* Ti₃Si in Cmcm, no. 63: r²SCAN density ρ 4.40 g cm⁻³, cohesive energy of the solid 5.16 eV atom⁻¹, total density of states (TDOS) at EF 0.959 per eV per atom
* Na₂TeF₆ in P3̄1m, no. 162: HSE06 density ρ 3.594 g cm⁻³, mean nearest-neighbor separation 2.133 angstrom, length of lattice vector a 5.596 angstrom, cell length c 4.899 angstrom, average Na-site bond length (6 nearest neighbors) 2.321 angstrom
* L12 PtCo₃: PBEsol density ρ 13.18 g cm⁻³, mean nearest-neighbor separation 2.549 angstrom, length of lattice vector a 3.605 angstrom, average Co-site bond length (12 nearest neighbors) 2.549 angstrom; vs experimental value: a = 3.664 Å
* Fe₂Pd in Fd3̄m, no. 227: r²SCAN density ρ 9.25 g cm⁻³, energy above the lowest-energy combination of other phases 73 meV/atom, cohesive energy of the solid 4.49 eV atom⁻¹, total density of states (TDOS) at EF 0.48 per eV per atom